[r2SCAN] tetragonal Hf2TiIn [P4/mmm]: formation energy = -0.17 eV per atom
[r2SCAN] tetragonal LaIr2P2 [P4/nmm]: formation energy = -1.13 eV per atom
[r2SCAN+U] InTi2RuO5 [P-1]: formation energy = -2.46 eV per atom
[r2SCAN] tetragonal ScCr2Co [P4mm]: formation energy = -0.10 eV per atom
[r2SCAN+U+rVV10] Rb2InVBr6 [I4/m]: formation energy = -1.38 eV per atom
[r2SCAN+rVV10] triclinic C26H24N2O10S2Zn [P-1]: formation energy = -0.35 eV per atom
[SevenNet-0+D3(BJ) (machine-learned potential)] rhombohedral BaSb2O4 [R-3m]: formation energy = -1.77 eV per atom
[r2SCAN] monoclinic ZrSnS4 [P2/m] (remark: doubtful: it includes the strain energy of another functional's geometry): formation energy = -1.09 eV per atom
[r2SCAN] Sr2PdZnGa2 [Ibam]: formation energy = -0.53 eV per atom
[r2SCAN+U+rVV10] monoclinic Mo2NCl8 [P2/c]: formation energy = -0.77 eV per atom
[SevenNet-0 (machine-learned potential)] orthorhombic La2Li2HfZrPt4 [C222]: formation energy = -0.82 eV per atom
[RPA@r2SCAN] tetragonal CoNi2Ga3 [P4/mmm]: formation energy = -0.33 eV per atom
[r2SCAN] Tl2SeO4 [P212121]: formation energy = -0.91 eV per atom; vs observed: Tl2SeO4 (Pnma): formation enthalpy = -635.8 kJ/mol (298.15 K, solubility measurements)
[r2SCAN+U+rVV10] monoclinic Sn2VO5 [C2/m]: formation energy = -1.84 eV per atom
[r2SCAN] orthorhombic Mg3CuAu9Zn7 [Pmmm]: formation energy = -0.33 eV per atom
[r2SCAN] La3YAg2 [Pmc21]: formation energy = -0.18 eV per atom
[r2SCAN+D4] orthorhombic Cs2CrO4 [Pnma]: formation energy = -2.19 eV per atom; vs observed: formation enthalpy = -1429 kJ/mol, or -2.116 eV/atom (orthorhombic)
[r2SCAN] Pt5Ga3 [Cmmm]: formation energy = -0.59 eV per atom
[r2SCAN] orthorhombic Co5Hg [Cmmm]: formation energy = 0.23 eV per atom
[r2SCAN] rhombohedral CaMgAg3AuIn2 [R-3m] (remark: doubtful: it includes the strain energy of another functional's geometry): formation energy = -0.30 eV per atom
[r2SCAN] Li3In2(PO4)3 [R-3]: formation energy = -2.38 eV per atom
[PBEsol+D3(BJ)] tetragonal Al5As4Sb [I-4m2] (remark: doubtful: it includes the strain energy of another functional's geometry): formation energy = -0.30 eV per atom
[r2SCAN] tetragonal Cu2InAlSe4 [I-4]: formation energy = -0.65 eV per atom
[r2SCAN] orthorhombic BaAg4Si2 [Cmmm]: formation energy = -0.16 eV per atom
[r2SCAN] tetragonal BaNi2Al2 [P4/nmm]: formation energy = -0.24 eV per atom
[r2SCAN] orthorhombic Y2PtS [Cmcm]: formation energy = -1.80 eV per atom
[PBEsol] cubic V6PdPt [Pm-3]: formation energy = -0.31 eV per atom
[PBEsol] Ga4Al3N5P2 [Cm]: formation energy = -0.59 eV per atom
[r2SCAN+rVV10] orthorhombic K7NbAs4 [Pmn21]: formation energy = -0.63 eV per atom
[PET-OMat-S+D3(BJ) (machine-learned potential)] orthorhombic Cs4Na2Li2Te3Se [Fmm2]: formation energy = -1.08 eV per atom
[PBE0] tetragonal Zr2Ga [I4/mcm]: formation energy = -0.53 eV per atom; vs observed: formation enthalpy = -160 kJ/mol (by direct synthesis calorimetry)
[r2SCAN+rVV10] monoclinic CuNbO3 [C2/m]: formation energy = -2.16 eV per atom